Within DFT-r2SCAN, YPdF6 (#2) is found to have a constant-volume heat capacity at 50 K of 42.4 J/(mol K), a constant-volume heat capacity at 100 K of 92.8 J/(mol K), a constant-volume heat capacity at 200 K of 148.0 J/(mol K), a constant-volume heat capacity at 298 K of 171.2 J/(mol K), a constant-volume heat capacity at 600 K of 191.2 J/(mol K) and a constant-volume heat capacity at 1000 K of 196.8 J/(mol K).
Within r2SCAN+rVV10, RbK3Au2As2 (#6) is found to have a constant-volume heat capacity at 50 K of 109.6 J/(mol K), a constant-volume heat capacity at 100 K of 164.0 J/(mol K), a constant-volume heat capacity at 200 K of 188.8 J/(mol K), a constant-volume heat capacity at 298 K of 194.4 J/(mol K), a constant-volume heat capacity at 600 K of 198.4 J/(mol K) and a constant-volume heat capacity at 1000 K of 199.2 J/(mol K).
When HgS (P3221) is measured, the heat capacity is 48.4 J/(mol K) (at 298 K). cinnabar (mercury(II) sulfide) (HgS) (#154) was studied in r2SCAN+rVV10, where its constant-volume heat capacity at 50 K equals 23.2 J/(mol K), its constant-volume heat capacity at 100 K equals 33.6 J/(mol K), its constant-volume heat capacity at 200 K equals 43.2 J/(mol K), its constant-volume heat capacity at 298 K equals 46.6 J/(mol K), its constant-volume heat capacity at 600 K equals 49.0 J/(mol K) and its constant-volume heat capacity at 1000 K equals 49.6 J/(mol K).
Within r2SCAN+rVV10, BaCdS2 (#62) is found to have a constant-volume heat capacity at 50 K of 39.2 J/(mol K), a constant-volume heat capacity at 100 K of 68.4 J/(mol K), a constant-volume heat capacity at 200 K of 88.8 J/(mol K), a constant-volume heat capacity at 298 K of 94.4 J/(mol K), a constant-volume heat capacity at 600 K of 98.4 J/(mol K) and a constant-volume heat capacity at 1000 K of 99.2 J/(mol K).
AuSb2Xe2F12 (#2) was studied in r2SCAN+rVV10, where its constant-volume heat capacity at 50 K equals 131 J/(mol K), its constant-volume heat capacity at 100 K equals 218 J/(mol K), its constant-volume heat capacity at 200 K equals 309 J/(mol K), its constant-volume heat capacity at 298 K equals 355 J/(mol K), its constant-volume heat capacity at 600 K equals 403 J/(mol K) and its constant-volume heat capacity at 1000 K equals 416 J/(mol K).
Within r2SCAN+rVV10, Ca2Cu (#62) is found to have a constant-volume heat capacity at 50 K of 29.1 J/(mol K), a constant-volume heat capacity at 100 K of 56.1 J/(mol K), a constant-volume heat capacity at 200 K of 69.3 J/(mol K), a constant-volume heat capacity at 298 K of 72.3 J/(mol K), a constant-volume heat capacity at 600 K of 74.1 J/(mol K) and a constant-volume heat capacity at 1000 K of 74.7 J/(mol K).
Within r2SCAN+U+rVV10, Fe2(C2O4)(HPO4)2·2H2O (P-1) is found to have a constant-volume heat capacity at 50 K of 49 J/(mol K), a constant-volume heat capacity at 100 K of 138 J/(mol K), a constant-volume heat capacity at 200 K of 268 J/(mol K), a constant-volume heat capacity at 298 K of 354 J/(mol K), a constant-volume heat capacity at 600 K of 491 J/(mol K) and a constant-volume heat capacity at 1000 K of 562 J/(mol K).
Within DFT-r2SCAN, Li8CeO6 (#148) is found to have a constant-volume heat capacity at 50 K of 21 J/(mol K), a constant-volume heat capacity at 100 K of 86 J/(mol K), a constant-volume heat capacity at 200 K of 212 J/(mol K), a constant-volume heat capacity at 298 K of 279 J/(mol K), a constant-volume heat capacity at 600 K of 345 J/(mol K) and a constant-volume heat capacity at 1000 K of 363 J/(mol K).